Benchmark for U4Re7Si6 (Im-3m)

Volume
- calculated, GGA-PBE: 16.49 Å³/atom
- calculated, r²SCAN: 16.36 Å³/atom
- expt.: 16.36 Å³/atom (diffraction)

Lattice constant a
- calculated, r²SCAN: 8.215 Å
- expt.: 8.224 Å (diffraction)